Computed values

When monoclinic ordered ZnSe$_{0.25}$Te$_{0.125}$S$_{0.625}$ in Pm, #6 is calculated with Stillinger-Weber (force field), the shear modulus (Hill average) is 33.81 GPa, the Young's modulus (Hill average) is 89.51 GPa, the highest zone-centre vibration of the computed cell is 444.7 cm⁻¹, the energy of mixing from Zn4SeTe3 and Zn4SeS3 in the R3m structure is 23.65 meV/atom, the Poisson's ratio (Hill average) is 0.324 and the longitudinal speed of sound in a polycrystal is 5.306 km/s.
When cubic Li-Pt-Sn compound Li$_{2}$PtSn in F$\bar{4}$3m, #216 is calculated with DFT-r2SCAN, the width of the hyperbolic range of photon energy is 0.00 eV, the chroma C* is 39, the lightness L* is 90, the redness a* is -3, the yellowness b* is 39 and the least plasma energy over polarisations is 7.35 eV.
We ran r2SCAN+D4 on Li3OI in Cmcm and found that its density is 3.34 g/cm³ and its energy above competing phases is 105 meV/atom.
When orthorhombic strontium indium nitride (Sr$_{2}$InN) in Cmcm, #63 is calculated with DFT-r2SCAN, the formation energy is -0.65 eV per atom.
When NaCrF$_{3}$ perovskite is calculated with r2SCAN+U, the density is 3.45 g/cm³ and the energy above competing phases is 60 meV/atom.
We ran DFT-r2SCAN on tetragonal ordered Cd$_{0.5}$Zn$_{0.5}$GeAs$_{2}$ in I$\bar{4}$, #82 and found that its volume is 23.9 Å³ per atom.
We ran PET-OMat-S (machine-learned potential) on wurtzite ZnTe in P63mc and found that its volume is 29.6 Å³ per atom. When ZnTe (P63mc) is measured, the volume is 27.59 Å³/atom (diffraction).
We ran PET-MAD-S 1.6 (machine-learned potential) on AlB2-type ScB$_{2}$ (P = 3 GPa) and found that its lowest optical phonon at the zone centre (negative if imaginary) is 434.4 cm⁻¹.
We ran DFT-PBEsol on tetragonal ordered Mg$_{0.5}$Cd$_{0.5}$Te in P$\bar{4}$m2, #115 and found that its lattice constant a is 4.583 Å, its lattice constant c is 6.437 Å, its density is 4.814 g/cm³ and its mean distance to the nearest neighbour is 2.793 Å.
When ScMgPt2 in I4/mmm is calculated with DFT-r2SCAN, the formation energy is -1.13 eV per atom.
When trigonal indium nitride (In$_{7}$N$_{5}$) in P3m1, #156 is calculated with r2SCAN+rVV10, from the optical spectrum, the plasma energy of the free electrons is 3.94 eV.
We ran DFT-r2SCAN on 1T-NbSe$_{2}$ and found that its share of sunlight that a flat surface absorbs is 57 %, its transmittance of daylight through a film 200 nm thick is 1 %, its reflectance at 633 nm is 41 %, its plasmonic quality −ε1/ε2 at 633 nm is 0.00 and its contrast of the reflectance between polarisations at 633 nm is 25 points.
We ran PBEsol, of the electrons alone, at long wavelengths on cubic cesium lithium thallium fluoride (Cs$_{2}$LiTlF$_{6}$) in Fm$\bar{3}$m, #225 and found that its refractive index is 1.633 and its birefringence is 0.000.
We ran DFT-HSE06 on rhombohedral thallium indium oxide (TlInO$_{2}$) in R$\bar{3}$m, #166 and found that its theoretical least direct gap is 2.08 eV.
When Li3Mg8Si4 in Pm-3m is calculated with DFT-r2SCAN, the volume is 18.4 Å³ per atom.
When monoclinic RbCuBr$_{3}$Cl in C2, #5 is calculated with r2SCAN+rVV10, the magnetic moment is 0.00 μB per atom.
We ran DFT-PBEsol on AlB2-type LuB$_{2}$ and found that its resistivity times mean free path, ρλ (in the basal plane) is 9.410 10⁻¹⁶ Ω m² and its resistivity times mean free path, ρλ (along c) is 11.44 10⁻¹⁶ Ω m².
We ran r2SCAN+U on monoclinic yttrium manganese iron oxide (Y$_{2}$MnFeO$_{6}$) in P2$_{1}$/m, #11 and found that its spin polarisation of a current along its best direction is 0.0 %, its largest altermagnetic splitting is 0.00 eV, its mean altermagnetic splitting is 0.000 eV and its lead of the best altermagnetic order over the best other is -2.1 meV per magnetic atom.
When a (010) slab of orthorhombic Co-Ni-Cu compound Co$_{3}$NiCu in Imm2, #44 (film thickness 7.1 Å) is calculated with EAM (force field), the surface energy is 1.93 J/m².
We ran DFT (LDA) on the point defect V$_\text{Cs}^{×}$ (12-fold site) in tetragonal cesium niobium oxide (Cs$_{3}$NbO$_{8}$) in I$\bar{4}$2m, #121 (cell size N$_{atoms}$ = 48) and found that its net spin moment of the cell is 0.999 μB and its largest spin moment on one atom is 0.090 μB.
We ran r2SCAN+rVV10 on cubic Hf-Pt-Sn compound HfPtSn in F$\bar{4}$3m, #216 and found that its magnetic moment is 0.00 μB per atom.
We ran DFT-HSE06 on orthorhombic zirconium platinum germanide (ZrPtGe) in Pnma, #62 and found that its theoretical band gap is 0.00 eV.
We ran VASP (PBEsol) on CuGaSe$_{2}$ grown at 350 °C (anion share 1, Cu share 1) with Mg at a doping level of 10^16.5 cm⁻³ and found that its log10 of the holes per cm³ is 20.65, its acceptor level is 0.0408 eV and its log10 of the compensating charge per cm³ is 16.83.
When tetragonal BaYMgO$_{2}$(BO$_{3}$) in P4bm, #100 is calculated with DFT-r2SCAN, the volume is 12.2 Å³ per atom.